Computed values

## rock-salt lanthanum monosulfide (space group Fm-3m, #225), +3% biaxial strain in the (001) plane
GGA-PBE results
density of states within about 0.2 eV of the Fermi energy: 0.607 states/eV per atom
mean Fermi velocity ⟨v_F⟩: 6.532 10⁵ m/s
Drude ħω_p (rms average over x, y and z): 5.556 eV
unscreened plasma energy in the basal plane: 5.431 eV
unscreened plasma frequency along c: 5.798 eV
directionally averaged resistivity–mean free path product: 11.58 10⁻¹⁶ Ω m²

## θ-tantalum mononitride, +3% uniaxial strain along [0001]
r2SCAN+SOC results
density of states within about 0.2 eV of the Fermi energy: 0.018 states/eV per atom
strain energy: 23.36 meV atom⁻¹
σ_uniaxial (tensile > 0): 22.81 GPa

## B2 WMo
AM05 results
density of states within about 0.2 eV of the Fermi energy: 0.512 states/eV per atom
mean Fermi velocity ⟨v_F⟩: 6.424 10⁵ m/s

## La2VMoN4 (space group P-6m2, #187)
GGA-PBEsol results
density of states within about 0.2 eV of the Fermi energy: 0.362 states/eV per atom

## L11 PtCu (space group R-3m), at 20 GPa
GGA-PBEsol results
remark: doubtful
density of states within about 0.2 eV of the Fermi energy: 0.390 states/eV per atom

## rutile ruthenium oxide, +2.25% uniaxial strain along [110]
DFT-LDA results
density of states within about 0.2 eV of the Fermi energy: 0.622 states/eV per atom
strain energy: 6.762 meV atom⁻¹
σ_uniaxial (tensile > 0): 10.00 GPa

## WC-type VN (space group P-6m2)
r²SCAN results
remark: doubtful
density of states within about 0.2 eV of the Fermi energy: 0.119 states/eV per atom

## AlB2-type hafnium diboride (space group P6/mmm, #191), at 2.5 GPa
GGA-PBEsol results
density of states within about 0.2 eV of the Fermi energy: 0.100 states/eV per atom
G_Hill: 260.8 GPa
Hill Young's modulus E_H: 594.0 GPa
second-order elastic constant C11: 637.9 GPa
second-order elastic constant C12: 74.89 GPa
second-order elastic constant C13: 138.9 GPa
measured: HfB2 (P6/mmm) at ambient pressure: shear modulus 223 GPa (ceramic), Young's modulus 581 GPa (polycrystal, 97.2% dense, micro-indentation at 3 N)

## Ti2ScN (space group P63/mmc, #194)
DFT-LDA results
density of states within about 0.2 eV of the Fermi energy: 1.117 states/eV per atom

## bcc iron(110) surface, 7.9 Å film
GGA-PBE results
density of states within about 0.2 eV of the Fermi energy: 1.216 states/eV per atom
spin polarisation in the vicinity of the Fermi level: 22.65 %
maximum atom-resolved spin moment: 2.425 μ_B

## LuAg2 (space group I4/mmm, #139)
rSCAN results
density of states within about 0.2 eV of the Fermi energy: 0.337 states/eV per atom
mean Fermi velocity ⟨v_F⟩: 6.745 10⁵ m/s

## strontium digallide (space group P6/mmm, #191)
GGA-PBEsol results
density of states within about 0.2 eV of the Fermi energy: 0.451 states/eV per atom
mean Fermi velocity ⟨v_F⟩: 5.295 10⁵ m/s
Drude ħω_p (rms average over x, y and z): 3.899 eV
unscreened plasma energy in the basal plane: 4.329 eV
unscreened plasma frequency along c: 2.850 eV
directionally averaged resistivity–mean free path product: 19.63 10⁻¹⁶ Ω m²